| Compound | Space group | Case | measured | Method | Remark | Result |
|---|---|---|---|---|---|---|
| Ba4La3F17 | P1 | Ba vacancy, site 1a at 0.04 0.63 0.79, in the growth that favours it most | - | r²SCAN with HSE06 band edges | further charges may be stable | formation energy in the -1 charge state with the Fermi level at the valence band maximum 2.80 eV; formation energy in the -2 charge state with the Fermi level at the valence band maximum 5.41 eV |
| RbCeSiS4 | P21 | - | - | r²SCAN+rVV10 | - | effective mass of electrons along the crystallographic b axis 19 m0 |
| HoPaS4 | P2/m | - | - | r²SCAN+rVV10 | 4f levels left out | hull distance 53 meV per atom; crystallographic density D_x 5.48 g/cm3 |
| CaCo4B4 | P42/n | - | - | r2SCAN | - | elastic tensor component C16 13.4 GPa |
| CaTi4(AsO4)6 | R-3 | - | - | r2SCAN | - | K/G 1.36; longitudinal sound velocity 5.74 km/s; shear wave velocity 3.50 km/s; Debye velocity 3.87 km/s; Debye temperature 479 K; minimum lattice thermal conductivity κ_min 1.2 W/m-K |
| CHA-type silicon dioxide | - | - | SiO2 (amorphous): electron mass = 0.5 m_e (film, tunnelling effective mass, thermally grown thin oxide, Fowler-Nordheim tunnelling) | r2SCAN | - | ab-plane effective electron mass 0.71 m0; electron mass parallel to the c-axis 0.72 m0 |
| β-BaHf(PO4)2 | - | hole-type charge carriers | - | r²SCAN + SOC | The holes are so heavy that they may hop rather than move in bands, which the calculation assumes | peak thermoelectric power factor per relaxation time at 300 K 18 ×10¹⁰ W/(m K² s); peak thermoelectric power factor per relaxation time at 600 K 23 ×10¹⁰ W/(m K² s); peak thermoelectric power factor per relaxation time at 900 K 26 ×10¹⁰ W/(m K² s) |
| Ir2Co8CuNi | C2 | - | - | PET-OMat-S (machine-learned potential) | - | lowest optical-branch frequency at the BZ center (negative for an imaginary mode) 103.5 cm⁻¹ |
| RbKCaH4 | I4mm | neutral calcium vacancy, 35 atoms per supercell, pure elements as reference | - | AM05 | doubtful: it includes the strain energy of another functional's geometry | energy of formation 6.62 eV |
| cubic CdTe(111)B/hexagonal MoS2(0001) | - | - | - | r²SCAN+rVV10 | - | ideal work of separation 0.32 J/m2; shortest nearest-neighbor distance across the interface 2.63 Å; interface dipole 0.23 eV |
| ScSe2 | C2/m | - | - | r2SCAN | - | crystallographic density D_x 4.85 g/cm3; energy above the convex hull of competing phases 98 meV per atom; atomisation energy per atom 4.57 eV per atom |
| GaAl3N4 | Pm | self-trapped electron | - | r2SCAN | no self-trapped carrier was found | trapping energy E_trap 0.00 eV |
| Ca3PbPo4 | Pmmm | - | - | r²SCAN+rVV10 | - | shortest Ca–Po bond length 3.24 Å; shortest Pb–Po bond length 3.27 Å |
| Gd2Mo3O12 | Pba2 | neutral O vacancy, site 4c at 0.16 0.16 0.43, O-rich | - | r2SCAN | - | ΔE_f without atomic relaxation 5.46 eV; ΔM_net 0.0 Bohr magnetons |
| KCu2VS4 | Ama2 | - | - | r²SCAN, averaged at 300 K, over all directions | - | mean hole effective mass m_h* 1.66 m0 |
| amorphous zirconium hafnium yttrium titanium oxide (Hf/(Zr+Hf+Y+Ti) = 0.27, Y/(Zr+Hf+Y+Ti) = 0.21, Ti/(Zr+Hf+Y+Ti) = 0.19) | - | - | - | r²SCAN+rVV10 | a learned potential made the glass | harmonic specific heat at 500 K 0.473 kJ/(kg K); harmonic specific heat at 600 K 0.489 kJ/(kg K) |
| Al5P3S3 | Pmm2 | - | - | r2SCAN | - | K/G 1.77; longitudinal sound velocity 6.77 km/s; shear wave velocity 3.84 km/s; Debye velocity 4.27 km/s; Debye temperature 459 K; minimum lattice thermal conductivity κ_min 1.0 W/m-K |
| SrCaSi2P4 | I-4 | - | - | r2SCAN | has imaginary modes | maximum imaginary frequency in the phonon spectrum (given as negative) -49 cm⁻¹; highest lattice vibrational frequency 534 cm⁻¹; highest LO phonon frequency at Γ 534 cm⁻¹ |
| Mg3HfZr3 | P63/m | - | - | r2SCAN | - | calculated energy band gap 0.00 eV |
| manganese(III) metaphosphate | Cc | - | - | r²SCAN+U | - | magnetization M 0.31 μB per atom |
| CsCu2Sc3Te6 | C2/m | (710) facet, terminated by CuTe over CsSc3Te4, from the bulk band edges | - | HSE06 | - | valence band maximum below the vacuum level 4.65 eV |
| magnesium orthogermanate | Imma | - | Mg2GeO4 (Fd-3m): refractive index = 1.769 (powder, at 589 nm, grain immersion in white light) | r2SCAN | - | electronic dielectric constant 3.17; ionic dielectric constant ε_ion 6.15; RI 1.78; optical anisotropy Δn 0.087; reflectivity below the band gap 0.079; α_e 7.24 Å³ per formula unit |
| layered alpha-lithium aluminum oxide | - | calculated at 600 K | - | r2SCAN | - | frequency below which phonons contribute 50% of κ_L 230 cm⁻¹; frequency below which phonons contribute 90% of κ_L 551 cm⁻¹ |
| LaIrPdGa2 | P4/nmm | - | - | AM05 | - | mean density of states in a window of roughly ±0.4 eV centred on E_F 0.718 states/eV per atom |